With MS0, we obtain for In3AlAs3Bi (R3m) a calculated band gap of 0.00 eV. Calculations on monoclinic V₂Ti₂O₇ (C2/m) with r2SCAN+U yield a hole mass (at 8° from a) of 4.6 m_e, a hole mass (at 8° from the normal to the ab plane) of 13 m_e and a hole mass (along b) of 14 m_e. With HSE06, we obtain for trigonal Pb₄Si₃C (P3m1) a lowest optical phonon at the zone centre (negative if imaginary) of 30.88 cm⁻¹. With r²SCAN, we obtain for RhAu6Zn12 (R-3m) an interband ε2 (3 eV) of 11 and an interband ε2 (5 eV) of 4.9. Calculations on Au₃In/ZnO (0001̄) with r²SCAN yield an interface energy of 0.52 J/m². With PET-OMat-S (machine-learned potential), we obtain for In2AlGaN2Sb2 (Pm) a formation energy of -0.05 eV/atom. With r²SCAN, we obtain for trigonal Nb₆ZnTe₈ (P3̄) a plasma frequency of 1.72 eV, a rms Fermi velocity of 2.46 ×10⁵ m/s, a resistivity times mean free path of 45.0 ×10⁻¹⁶ Ω m², a lowest plasma frequency of 0.85 eV, a highest plasma frequency of 2.73 eV and a resistivity times mean free path along best axis of 18.1 ×10⁻¹⁶ Ω m². With r²SCAN, we obtain for the (101̄0) surface of trigonal W₂Nb (P3̄m1) (15.6 Å film) a surface energy of 3.54 J/m2. With PBEsol, we obtain for L12 Pd₃V (+2.25% uniaxial strain along [111], other dimensions held) (remark: not the ground state) a lowest optical phonon at the zone centre (negative if imaginary) of 128.4 cm⁻¹. With LDA, we obtain for B19 PtV a lowest optical phonon at the zone centre (negative if imaginary) of 100.5 cm⁻¹. Calculations on P63/m Ca5P3O12F(10-11) on R-3c Al2O3(01-12), fit 2 with r2SCAN+rVV10 with HSE06 band edges yield a valence offset (film less substrate) of -0.557 eV and a conduction offset (film less substrate) of -1.21 eV. With r2SCAN+SOC, we obtain for positive charge carriers (holes) in hexagonal CuMg₂Ca₂P₃ (P6₃/mmc) (remark: The undoped crystal's own electrons and holes change the coefficient by 10 μV/K or more up to 10¹⁹ per cm³ at 900 K, and the second set's often at heavier doping and lower temperature too. Those values hang on the gap, and on giving electrons and holes the same relaxation time. r2SCAN usually makes a gap too narrow. HSE06 gives these bands a gap of 1.15 eV) a Seebeck coefficient at 600 K (doping 1e+18 per cm³) of 561 μV/K, a Seebeck coefficient at 600 K (doping 1e+19 per cm³) of 371 μV/K, a Seebeck coefficient at 600 K (doping 1e+20 per cm³) of 178 μV/K and a Seebeck coefficient at 600 K (doping 1e+21 per cm³) of 30 μV/K. With HSE06, we obtain for cubic GaCu₃ (Pm3̄m) a density of states within about 0.2 eV of the Fermi level of 0.239 states/eV per atom, a mean Fermi velocity of 13.12 10⁵ m/s, a shear modulus (Hill average) of 36.68 GPa, a Young's modulus (Hill average) of 100.2 GPa, an elastic constant C11 of 138.7 GPa and an elastic constant C12 of 117.2 GPa. With HLE16, we obtain for Ca3V2O8 (C2/m) (-2.25% uniaxial strain along [010]) a calculated band gap of 3.28 eV. Measurements on unstrained Ca3V2O8 (R3c) find a band gap of 3.55 eV (powder, UV-vis diffuse reflectance). With r2SCAN+rVV10 with HSE06 band edges, we obtain for an O vacancy in monoclinic Bi₂WO₁₀Te₂ (C2/c) (site 8f at 0.0 0.1 0.9) a zero phonon line (electron capture at charge +1) of 2.10 eV, a relaxation energy (electron capture at charge +1) of 0.67 eV, a mean phonon energy (electron capture at charge +1) of 55 meV, a lower bound on the Huang Rhys factor (electron capture at charge +1) of 12.1, a classical barrier to nonradiative capture (electron capture at charge +1) of 0.77 eV and an emission peak if radiative (electron capture at charge +1) of 1.43 eV. With r²SCAN, we obtain for Mg2SnGeP4 (I-4) a mean on site force constant (Mg) of 102 N/m, a mean on site force constant (Sn) of 188 N/m, a mean on site force constant (Ge) of 205 N/m and a mean on site force constant (P) of 163 N/m.